Computed values

Task: estimate the r2SCAN result for Ag2AlBSe4 (I-4) (remark: signs depend on the cell's orientation).
Answer: r41 Pockels coefficient -2.13 pm/V, r63 Pockels coefficient -1.62 pm/V, r51 Pockels coefficient 0.83 pm/V and r13 Pockels coefficient 0.54 pm/V

Task: estimate the HSE06 with spin-orbit coupling where it matters, averaged at 300 K, over all directions result for (H3O)2TeCl6 (R-3).
Answer: average effective mass of holes with the HSE06 hybrid functional 3.61 mₑ

Q: What does r2SCAN give for MnRh5 (P4/mmm)?
A: The nearest-neighbour bond length d(Mn–Rh) is 2.65 angstrom and the closest Rh–Rh contact distance is 2.69 angstrom.

Q: What does r2SCAN+U give for erbium nickelate perovskite (P2$_1$/c)?
A: The nearest-neighbour bond length d(Ni–O) is 1.88 angstrom and the nearest-neighbour bond length d(Er–O) is 2.21 angstrom.

Q: What does r2SCAN+rVV10 give for C26H28Cl2CuN4Se4 (P-1)?
A: The magnetic moment per atom is 0.00 Bohr magnetons per atom.

Task: estimate the r2SCAN result for RbBa$_2$NpO$_5$ (Immm).
Answer: nearest-neighbour bond length d(Np–O) 2.13 angstrom, nearest-neighbour bond length d(Ba–O) 2.60 angstrom and nearest-neighbour bond length d(Rb–O) 3.28 angstrom

Task: estimate the r2SCAN result for the (010) surface plane of Y$_3$Zn$_3$Al$_2$ (Cmcm) (2 Y termination above 2 Zn).
Answer: work function φ 3.15 eV

Task: estimate the r2SCAN+rVV10 result for La$_3$GaTe$_6$ (Cmc2$_1$).
Answer: La 5d orbital occupancy per atom 1.9, La 4f orbital occupancy per atom 0.2, normalized first moment of the occupied La 4f projected density of states about the VBM -1.09 eV, Ga 4s orbital occupancy per atom 1.1, normalized first moment of the occupied Ga 4s projected density of states about the VBM -6.84 eV and Ga 4p orbital occupancy per atom 1.9

Q: What does r2SCAN+rVV10 give for C$_6$H$_{10}$HgO$_2$ (P2$_1$/c)?
A: The nearest-neighbour bond length d(H–C) is 1.09 angstrom, the nearest-neighbour bond length d(C–O) is 1.23 angstrom and the nearest-neighbour bond length d(Hg–C) is 2.14 angstrom.

Q: What does r2SCAN give for HgTe (P3221) (-1% biaxial strain in the (11-20) plane)?
A: The volume per atom is 32.3 Å3/atom.
Measurements on unstrained HgTe (F-43m) find a volume of 34.01 Å³/atom (diffraction).

Q: What does r2SCAN+rVV10 give for amorphous GeSbTeS (atomic ratio Ge:Sb:Te:S = 9:15:56:20) (remark: a learned potential made the glass)?
A: The ρ is 5.13 g cm⁻³.

Q: What does optPBE-vdW give for the (001) surface of orthorhombic LuFeO3 (Pnma) (10.1 Å film)?
A: The DOS within ~0.2 eV of E$_F$ is 0.626 states/eV per atom, the spin polarization near the Fermi level is -44.17 % and the maximum local spin moment is 3.729 μ_B.

Q: What does r2SCAN+rVV10 give for LaNiBi2 (P4/nmm)?
A: The DOS(E$_F$) (with SOC) is 0.72 per eV per atom.

Task: estimate the HSE06, with r2SCAN's spin-orbit correction result for ordered Mg$_{0.5}$Hg$_{0.25}$Cd$_{0.25}$Te (I$\bar{4}$) (light: lamp, lifetime: 1, gap: HSE06, bands: semilocal).
Answer: calculated band gap E$_g$ in the photovoltaic cell 1.74 eV

Q: What does r2SCAN give for Sr$_2$MgIr$_4$Sb$_3$ (P$\bar{4}$m2)?
A: The ħω_p (intraband, unscreened) is 3.37 eV, the minimum unscreened plasma energy over polarizations is 3.07 eV, the lowest volume plasmon energy E$_p$ is 15.10 eV, the solar absorptance of an opaque sample is 46 %, the T$_{vis}$ of a 10 nm film is 29 % and the hyperbolic bandwidth is 0.00 eV.

Q: What does DEVSIM, from AMSET on HSE06's bands give for corundum-type indium oxide (carriers: holes, level: amset-hse06, length: 16, thickness: 5, oxide: 1, gates: 2, supply: 0.7, off: -8)?
A: The on-state current of the p-type transistor is 243 μA/μm.

Task: estimate the G0W0 from HSE06 with spin-orbit coupling result for K$_2$MgSn (P6$_3$/mmc).
Answer: E$_{inv}$ (G0W0, negative for inverted bands) 0.07 eV, energy margin of the topological classification (G0W0) 0.07 eV and lasting inversion energy from one-shot GW 0.07 eV

Task: estimate the r2SCAN+U result for MnGaTeO6 (C2/c).
Answer: upper limit of the phonon spectrum 726 1/cm, frequency of the uppermost LO branch as q → 0 722 1/cm, phonon band centre 400 1/cm, first-moment Debye temperature 767 K, width of the widest forbidden frequency range between phonon bands 0 1/cm and zero-point vibrational energy 74.4 meV per atom

Q: What does r2SCAN give for MgGeF6 (Fm-3m)?
A: The volume per atom is 13.4 Å3/atom.

Task: estimate the r2SCAN+U result for Li$_2$GaVO$_4$ (P$\bar{1}$).
Answer: average Li Bader charge 0.90 e, average Ga Bader charge 1.95 e, average V Bader charge 1.91 e and average O Bader charge -1.42 e

Q: What does r2SCAN+rVV10 give for amorphous Hf–Y–Zr–O–N (18.8 at.% Hf, 12.4 at.% Y, 6.4 at.% Zr, 48.6 at.% O and 13.7 at.% N) (remark: a learned potential made the glass)?
A: The optical relative permittivity ε$_{opt}$ is 5.02 and the ε(0) is 23.4.

Task: estimate the PBEsol result for Pt$_2$ZnSi$_2$ (C2/m).
Answer: Debye characteristic temperature from elastic data 316.5 K

Task: estimate the r2SCAN result for Y$_4$HfIr$_5$ (P4/mmm) (remark: metallic, and in good metals electrons carry most of the heat).
Answer: bulk modulus divided by modulus of rigidity 2.81, speed of longitudinal sound waves 4.18 km/s, shear-wave speed c$_s$ 2.05 km/s, average speed of sound 2.31 km/s, characteristic Debye temperature Θ 255 K and minimum lattice contribution to the thermal conductivity 0.64 W/m-K

Task: estimate the r2SCAN+rVV10 result for lithium yttrium iodide (C2).
Answer: linear pressure coefficient of E$_g$ -144 meV/GPa, calculated derivative of the band gap with respect to ln V 2.36 eV, calculated dE_g^dir/d ln V 1.82 eV and bulk modulus under hydrostatic loading 16.4 GPa

Q: What does r2SCAN+rVV10 give for La$_4$PSeS$_2$ (P2/m)?
A: The volume-normalised absorption cross-section of a small spherical particle in water over 400–700 nm is 16 μm²/μm³ and the volume-normalised absorption cross-section of a small spherical particle in water over 700–1350 nm is 31 μm²/μm³.

Q: What does r2SCAN give for ordered Ta$_{0.5}$Nb$_{0.5}$Ir (P4/mmm)?
A: The (V$_{xx}$ − V$_{yy}$)/V$_{zz}$ at the Ta site is 0.00.

Q: What does r2SCAN+rVV10 give for Tb$_3$SiBr$_3$ (I4$_1$32)?
A: The ε$_2$ at 0.5 eV excluding the intraband (Drude) term is 24, the ε$_2$ at 0.75 eV excluding the intraband (Drude) term is 23, the ε$_2$ at 1 eV excluding the intraband (Drude) term is 13, the ε$_2$ at 1.25 eV excluding the intraband (Drude) term is 8.6, the ε$_2$ at 1.5 eV excluding the intraband (Drude) term is 6.6 and the ε$_2$ at 2 eV excluding the intraband (Drude) term is 5.2.

Q: What does HSE06 give for a pair made of a lutetium substitutional on hafnium and a niobium substitutional on hafnium in monoclinic hafnium oxide (remark: shallow levels aren't counted)?
A: The maximum stable charge is 1 e and the most negative stable charge state is -2 e.

Q: What does rev-vdW-DF2 give for bismuth copper oxyselenide (P4/nmm)?
A: The modulus of elasticity in shear (isotropic) is 32.6 GPa, the effective isotropic Young modulus Y is 86.3 GPa, the ν (polycrystalline) is 0.323, the second-order elastic constant C$_{11}$ is 144 GPa, the second-order elastic constant C$_{12}$ is 63.7 GPa and the second-order elastic constant C$_{13}$ is 59.3 GPa.
In the lab, BiCuOSe (P4/nmm) shows a Young's modulus of 76.5 GPa (tetragonal, ZrSiCuAs type) and a Poisson's ratio of 0.25 (298 K).